DFT results

Task: estimate the r²SCAN+rVV10 result for Na₄AgAt₅ [R3̄m, No. 166].
Answer: mean atomic volume 34.5 A^3/atom

Task: estimate the r2SCAN result for Y₂VPt₃Si₄ [P4̄m2, No. 115].
Answer: mean atomic volume 17.2 A^3/atom

Task: estimate the r²SCAN+rVV10 result for NaTlNpBr₆ [P3̄1c, No. 163].
Answer: mean atomic volume 35.6 A^3/atom

Q: What does r2SCAN give for Zn₂AuAlTe₄ [I4̄2m, No. 121]?
A: The mean atomic volume is 29.3 A^3/atom.

Task: estimate the HSE06 result for Lu2TeS [R-3m].
Answer: mean atomic volume 23.3 A^3/atom

Q: What does rSCAN give for VIrGe [F4̄3m, No. 216]?
A: The mean atomic volume is 16.2 A^3/atom.

Q: What does r²SCAN+D3(BJ)-ATM give for WPt₂ [Immm, No. 71] ((001) in-plane biaxial strain of +3%)?
A: The mean atomic volume is 15.7 A^3/atom.

Task: estimate the r²SCAN+D3(BJ) result for Ga₈Se₅S₃ [P3m1, No. 156] (at 2 GPa).
Answer: mean atomic volume 22.2 A^3/atom

Q: What does PET-OMat-S (machine-learned potential) give for CoPt₃Ni₄ [Imm2, No. 44] ((100) in-plane biaxial strain of +2%)?
A: The mean atomic volume is 12.9 A^3/atom.

Q: What does PBEsol give for Ge₅Si₃C₂ [R3m, No. 160]?
A: The mean atomic volume is 17.3 A^3/atom.

Experimentally, AuCl3 (P21/c) has a volume of 26.81 Å³/atom (diffraction).
Task: estimate the vdW-DF2 result for AuCl₃ [P2₁/c, No. 14].
Answer: mean atomic volume 28.7 A^3/atom

Task: estimate the r2SCAN result for NaHf3N4 [P63mc].
Answer: mean atomic volume 12.3 A^3/atom

Q: What does r2SCAN give for Cs₄Tl₂O [R3̄m, No. 166]?
A: The mean atomic volume is 41.5 A^3/atom.

Task: estimate the HSE03 result for MgAl₂Nb₆C₃ [Cm, No. 8].
Answer: mean atomic volume 14.8 A^3/atom

Task: estimate the PET-OMAD-S (machine-learned potential) result for Cu₂ZnBr₄ [P4̄2m, No. 111] (at 4.5 GPa).
Answer: mean atomic volume 21.6 A^3/atom

Task: estimate the r2SCAN result for La₂O₂(CO₃) [C2/c, No. 15].
Answer: mean atomic volume 14.4 A^3/atom

Task: estimate the PBEsol result for Ba₂ZrTiN₄ [P4mm, No. 99] ((001) in-plane biaxial strain of +1.2%).
Answer: mean atomic volume 16.9 A^3/atom

Q: What does rSCAN give for CsAcF₄ [P4/mmm, No. 123] (ε_[001] = +3%, uniaxial)?
A: The mean atomic volume is 21.3 A^3/atom.

Q: What does HSE06 give for Ti₃C [Pnma, No. 62]?
A: The mean atomic volume is 13.2 A^3/atom.

As measured, Sr3CdPtO6 (R-3c) has a volume of 14.14 Å³/atom (293 K, diffraction).
Q: What does r2SCAN give for Sr₃CdPtO₆ [R3̄c, No. 167]?
A: The mean atomic volume is 14.2 A^3/atom.

Task: estimate the r2SCAN result for TiMoS3 [P21/m].
Answer: mean atomic volume 17.0 A^3/atom

Q: What does r²SCAN+rVV10 give for Ag₂HgTeBr₂ [Cmc2₁, No. 36]?
A: The mean atomic volume is 27.9 A^3/atom.

Task: estimate the r2SCAN result for YFe₃Si₂ [P6₃/mmc, No. 194].
Answer: mean atomic volume 15.0 A^3/atom

Q: What does PET-OMat-S (machine-learned potential) give for Ca₂NiRh [Immm, No. 71]?
A: The mean atomic volume is 20.0 A^3/atom.